Simulation summary

LaOSbTe₂ [P4/nmm] by optB86b-vdW → magnetic moment 0.00 μB/atom
MnPTi [Pnma] by DFT (r2SCAN) → volume 12.9 Å³/atom
As₂In₃P [I-4m2] by DFT (PBEsol) → theoretical band gap 0.00 eV [observed: As2In3P (alloy, F-43m): band gap 0.7 eV (0 K, transmission edge and photoluminescence)]
AlAu₆Pd [I4/mmm], keeping the MgPdAu₆ lattice by PET-OMat-S (machine-learned potential) (remark: without LO-TO splitting) → highest zone-center phonon 187 cm-1